Calculations on a cubic NaF (100)/cubic Cu3NbSe4 (110) junction with r2SCAN+rVV10 with HSE06 band edges yield a valence band lineup (film measured from the substrate) of -4.49 eV and a conduction band lineup (film measured from the substrate) of 2.20 eV.

With HSE06 hybrid DFT, we obtain for GaAlIn3P2As3 in Pm, monoclinic (-1.6% uniaxial strain along [001]) a calculated band gap of 1.11 eV.

Calculations on O vacancy in β-MgMoO4 in C2/m (site 8j at 0.14 0.36 0.61) with r2SCAN with HSE06 band edges yield a zero-phonon energy for hole capture at a centre of charge +1 of 2.81 eV, a relaxation energy E_rel (hole capture, initial charge +1) of 1.18 eV, a mean phonon energy ħω for hole capture at q = +1 of 66 meV, a lower limit on the Huang–Rhys factor for hole capture by a center of charge +1 of 17.9, a classical energy barrier for hole capture by multiphonon emission at charge +1 of 0.56 eV and a PL band maximum ħω_max for radiative capture of a VBM hole in charge state +1 of 1.63 eV.

Calculations on HgO2 in Pa-3, cubic (at 15 GPa) with WC yield an electronic DOS in a window of about ±0.4 eV centered on the Fermi energy of 0.241 states/eV per atom.

With HSE06 + SOC, we obtain for holes in KCaBe2B2O6F in P-31c, trigonal a S (300 K, doping 1e+18 cm⁻³) of 755 μV/K, a S (300 K, doping 1e+19 cm⁻³) of 557 μV/K, a S (300 K, doping 1e+20 cm⁻³) of 358 μV/K and a S (300 K, doping 1e+21 cm⁻³) of 158 μV/K.

Calculations on GaPtZr6 in Pm-3, cubic with r2SCAN meta-GGA yield a number of 4d electrons per zirconium atom in filled states of 3.1, a zirconium 4d band centre (filled states only, Fermi level at zero) of -1.38 eV, a number of 5d electrons per platinum atom in filled states of 8.8, a platinum 5d band centre (filled states only, Fermi level at zero) of -3.57 eV, a number of 4s electrons per gallium atom in filled states of 1.2 and a gallium 4s band centre (filled states only, Fermi level at zero) of -6.65 eV.

With HSE06 hybrid DFT, we obtain for Au2PdF5 in C2/m, monoclinic (remark: doubtful: it includes the strain energy of another functional's geometry) a ΔH_f of -0.89 eV/atom.

With r2SCAN meta-GGA, we obtain for GaAu4Ba2Si3 in P-4m2, tetragonal a number of 5p electrons per barium atom in filled states of 6.0, a barium 5p band centre (filled states only, Fermi level at zero) of -13.22 eV, a number of 5d electrons per gold atom in filled states of 9.6, a gold 5d band centre (filled states only, Fermi level at zero) of -5.15 eV, a number of 4s electrons per gallium atom in filled states of 1.5 and a gallium 4s band centre (filled states only, Fermi level at zero) of -6.08 eV.

Calculations on PtTlKF6 in P-31c, trigonal with HSE06 hybrid DFT yield a calculated smallest direct gap of 4.32 eV, a calculated band gap including spin-orbit coupling of 4.16 eV and a calculated min. direct gap (incl. SOC) of 4.28 eV.

With r2SCAN meta-GGA, we obtain for pyrochlore WO3(311) (remark: may be polar) a surface energy γ of 0.82 J/m².

Calculations on Fr8I3Br4 in C2/m, monoclinic with r2SCAN+rVV10 yield a saturation magnetisation μ_0M_s of 0.013 T.

Calculations on TaTi7N8 in Fm-3m, cubic with r2SCAN meta-GGA yield a plasma frequency of 7.56 eV, a r.m.s. Fermi speed of 7.14 ×10⁵ m/s and a resistivity–mean free path product (ρλ) of 6.37 ×10⁻¹⁶ Ω m².

Calculations on Ni2ZnCdF8 in Cmmm, orthorhombic with r2SCAN+U yield an average Bader charge of Cd of 1.52 e, an average Bader charge of Zn of 1.53 e, an average Bader charge of Ni of 1.51 e and an average Bader charge of F of -0.76 e.

In the lab, BaCs4P6O18 (P31c) shows a volume of 18.15 Å³/atom (diffraction). With r2SCAN meta-GGA, we obtain for BaCs4P6O18 in P31c, trigonal a cell volume per atom of 18.3 A^3/atom.

With TM, we obtain for ZnCaK2STe2 in Cm, monoclinic (remark: doubtful: it includes the strain energy of another functional's geometry) a ΔH_f of -1.12 eV/atom.

With r2SCAN meta-GGA, we obtain for Al7InN8 in Cm, monoclinic (remark: signs depend on the cell's orientation) an electro-optic tensor element r11 of 2.01 pm/V, an electro-optic tensor element r21 of -0.78 pm/V, an electro-optic tensor element r31 of -0.75 pm/V, an electro-optic tensor element r62 of -0.51 pm/V, an electro-optic tensor element r53 of -0.51 pm/V and an electro-optic tensor element r23 of -0.10 pm/V.

With r2SCAN + SOC, we obtain for electrons in C8H8BF2LiN2O4 in P21/m, monoclinic (remark: The electrons are so heavy that they may hop rather than move in bands, which the calculation assumes) a S (300 K, doping 1e+18 cm⁻³) of -761 μV/K, a S (300 K, doping 1e+19 cm⁻³) of -563 μV/K, a S (300 K, doping 1e+20 cm⁻³) of -363 μV/K and a S (300 K, doping 1e+21 cm⁻³) of -156 μV/K.

With r2SCAN+U, we obtain for TaInMn2O6 in R3, rhombohedral a maximum phonon frequency of 768 cm⁻¹, a maximum ω_LO(Γ) of 768 cm⁻¹, an average phonon frequency of 324 cm⁻¹, a Debye temperature from the first moment of the phonon density of states of 621 K, a largest phonon DOS gap of 69 cm⁻¹ and a vibrational energy at 0 K of 60.2 meV atom⁻¹.

Calculations on VCd3 in Pm-3m (on the lattice of NbCd3) with HSE06 hybrid DFT yield an electronic DOS in a window of about ±0.2 eV centered on the Fermi energy of 0.409 states/eV per atom, a near-E_F spin polarization of -11.24 % and a maximum spin magnetic moment on a single atom of 2.404 μB.

With r2SCAN meta-GGA, we obtain for SnScCuTeSe2 in Cmcm, orthorhombic an average Bader charge of Cu of 0.21 e, an average Bader charge of Sc of 1.75 e, an average Bader charge of Sn of 0.94 e, an average Bader charge of Te of -0.84 e and an average Bader charge of Se of -1.03 e.

With HSE06 hybrid DFT, we obtain for Al9WTa2 in Fmmm, orthorhombic a calculated band gap of 0.00 eV.

With SevenNet-0+D3(BJ) (machine-learned potential), we obtain for In2HgS4 in I-4, tetragonal a ΔH_f of -0.53 eV/atom.

Calculations on Pu2InCl6 in P-31m, trigonal with r2SCAN+rVV10 yield a Pu spin moment magnitude (with SOC) of 4.91 μB and a spin contribution to the total magnetic moment with SOC of 10.71 μB per formula unit.

With r2SCAN meta-GGA, we obtain for BaRhP in P213 a C11 of 119 GPa, a C12 of 73.0 GPa and a C44 of 37.5 GPa.

With r2SCAN + SOC, we obtain for holes in Ba2MgB2O6 in R-3m, rhombohedral a S (300 K, doping 1e+18 cm⁻³) of 573 μV/K, a S (300 K, doping 1e+19 cm⁻³) of 376 μV/K, a S (300 K, doping 1e+20 cm⁻³) of 190 μV/K and a S (300 K, doping 1e+21 cm⁻³) of 57 μV/K.

With EAM (force field), we obtain for Mo5W4Ta in P4/mmm, tetragonal an arithmetic mean of the Voigt and Reuss shear moduli of 126.7 GPa, an aggregate Young's modulus Y (VRH) of 330.3 GPa, a single-crystal elastic constant C11 of 452.5 GPa, a single-crystal elastic constant C12 of 194.6 GPa, a single-crystal elastic constant C13 of 194.6 GPa and a single-crystal elastic constant C33 of 448.2 GPa.

Calculations on ZrSi2Ge in I4/mmm with PET-OMAD-S (machine-learned potential) yield a min. optical phonon freq. at Γ (imag. as negative) of 109.5 cm⁻¹.

Calculations on Cr4ScCuS8(100) in F-43m, cubic with r2SCAN meta-GGA (remark: may be polar) yield a surface energy γ of 0.63 J/m².

Calculations on the (01-18) surface of HfTi2C2 in R-3m with r2SCAN meta-GGA yield a surface energy γ of 1.95 J/m².

Calculations on ScMg2Ge in P4/mmm, tetragonal with GGA-PBEsol yield a θ_D from elastic constants of 455.2 K.

With r2SCAN meta-GGA, we obtain for La3Al4Si4 in Immm an imaginary part of the dielectric constant due to interband transitions at 0.5 eV of 104, an imaginary part of the dielectric constant due to interband transitions at 0.75 eV of 54, an imaginary part of the dielectric constant due to interband transitions at 1 eV of 42, an imaginary part of the dielectric constant due to interband transitions at 1.25 eV of 38, an imaginary part of the dielectric constant due to interband transitions at 1.5 eV of 25 and an imaginary part of the dielectric constant due to interband transitions at 2 eV of 15.

With r2SCAN meta-GGA, we obtain for a neutral Mg vacancy in La4MgIr in F-43m (Mg-rich) an E_form of 1.44 eV.